TaTe4 (P4/mcc) by DFT (PBEsol) => mean atomic volume 28.7 Å^3/atom [experiment: TaTe4 (P4cc): volume 28.89 Å³/atom (diffraction)]
Ba2LaInO5 (Cmc21) by DFT (r2SCAN) => elastic constant C44 42.7 GPa, elastic constant C55 28.3 GPa, elastic constant C66 43.5 GPa
Mg3IrCu2In3 (P-62m) by DFT (r2SCAN) (remark: metallic, and in good metals electrons carry most of the heat) => ratio of bulk modulus to shear modulus 2.32, longitudinal sound velocity 4.07 km/s, transverse sound velocity 2.13 km/s, average sound velocity 2.38 km/s, Debye temperature 271 K, minimum lattice thermal conductivity 0.68 W/m-K
In5AlAs2Sb4 (P3m1), biaxial ε_∥ = +2%, (0001) plane by DFT (r2SCAN) => frequency of the lowest Γ-point optical mode (negative values denote imaginary frequencies) 25.17 1/cm
Mg2Cd2Se3Te (Pm) by DFT (r2SCAN) (remark: without LO-TO splitting) => highest phonon wavenumber at q = 0 (without LO–TO splitting) 276 1/cm
Mg2CdTe3 (Cc), H_i, at the allowed chemical potentials that minimize its formation energy by r²SCAN+rVV10 with HSE06 band edges => formation energy at the VBM for charge state +1 0.84 eV, formation energy at the VBM for charge state -1 3.34 eV
K2HoYSe4 (P2/m) by r²SCAN+rVV10 => mean atomic volume 28.3 Å^3/atom
chalcopyrite CuGaSe2, V_Ga, at the allowed chemical potentials that minimize its formation energy by r²SCAN with HSE06 band edges (remark: further charges may be stable) => formation energy at the VBM for charge state 0 2.49 eV, formation energy at the VBM for charge state -1 2.52 eV, formation energy at the VBM for charge state -2 2.85 eV, formation energy at the VBM for charge state -3 3.48 eV
BaRh2BiSb (P21/m) by DFT (r2SCAN) => plasma frequency ω_p 3.43 eV, rms band velocity at the Fermi level 4.22 ×10⁵ m/s, resistivity–mean free path product (ρλ) 18.9 ×10⁻¹⁶ Ω m², minimum plasma frequency 1.93 eV, ħω_p (max) 4.20 eV, figure of merit ρλ along the optimal transport axis 12.8 ×10⁻¹⁶ Ω m²
CdBe2Se3 (Fdd2), F_Se, Wyckoff 16b, (x, y, z) = (0.03, 0.42, 0.62) by r²SCAN with HSE06 band edges (remark: further charges may be stable) => free-to-bound emission linewidth at 300 K (hole capture in charge state -1) 0.40 eV
tetragonal Si3Ge(112) [diamond structure (110)]/cubic NbRuSb(110) interface by r²SCAN+rVV10 with HSE06 band edges => VBM of Si3Ge relative to NbRuSb 0.55 eV, CBM of Si3Ge relative to NbRuSb 0.38 eV
CsBaInCl6 (P-31c) by r²SCAN+rVV10 => formation energy relative to the convex hull 100 meV per atom, atomization energy per atom 3.64 eV per atom, volumetric mass density 3.04 g/cm^3
ordered Sc0.6In0.4N (Pm) by DFT (r2SCAN) => mean atomic volume 13.0 Å^3/atom
Pd5Au7 (Imm2) by DFT (r2SCAN) => shear modulus G 42 GPa, Young's modulus of elasticity 117 GPa
CuAuSeS3 (P21/m), (001) surface, ending in S over Cu by DFT (r2SCAN) => computed E_g,surf 0.52 eV
Ba2BiPuO6 (C2/m) by DFT (r2SCAN) => hole band mass in a direction inclined at 2° to [001] 7.1 m0, m_h* (∥ b) 12 m0, hole effective mass at 2° from the a* axis 17 m0
Y2Ni (C2/m) by DFT (r2SCAN) => plasma frequency ω_p 2.61 eV, rms band velocity at the Fermi level 2.74 ×10⁵ m/s, resistivity–mean free path product (ρλ) 21.6 ×10⁻¹⁶ Ω m², minimum plasma frequency 1.88 eV, ħω_p (max) 3.10 eV, figure of merit ρλ along the optimal transport axis 16.0 ×10⁻¹⁶ Ω m²
CsAuTe2Se (C2/c) by hybrid DFT (HSE06) => mean atomic volume 39.2 Å^3/atom
spinel Mg2VO4, Li_V, 1 out of 4 by hybrid DFT (HSE06) => net μ_spin per cell 0.000 Bohr magnetons, maximum site-projected spin moment 0.000 Bohr magnetons
ScVN2 (Fd-3m), double counting: following, bands: r2scan, kelvin: 600 by r²SCAN+DMFT at 600 K, paramagnetic => DMFT-calculated electronic gap of the paramagnet 0.0 eV, largest long-lived local moment along one axis in paramagnetic DMFT 0.68 Bohr magnetons, maximum instantaneous local moment along a single axis (DMFT) 1.82 Bohr magnetons
Sr2Ir4InSb3(101) slab (P-4m2), terminated by a half-occupied layer of Sr over IrSb and, on the other side, terminated by a half-occupied layer of Sr over IrIn by DFT (r2SCAN) => mean E_surf 0.94 J/m2, mean direction-averaged surface stress (tensile positive) 1.9 N/m
MgIrIn2 (Cmcm) by r²SCAN, with independent particles => k (film, λ = 193 nm) 2.02, real part of the film's complex refractive index at 193 nm 1.19
CoNiAl3 (Imm2), (100) plane strained biaxially by +1%, remaining dimensions unchanged by DFT (r2SCAN) => average DOS within approximately ±0.2 eV of the Fermi level 0.591 states/eV per atom, elastic strain energy 2.588 meV per atom, avg. in-plane stress (+ = tension) 3.292 GPa
L12 Hf3Al by DFT (r2SCAN) => DOS at the Fermi level (SOC included) 0.86 per eV per atom, cohesive energy including spin-orbit coupling 5.66 eV per atom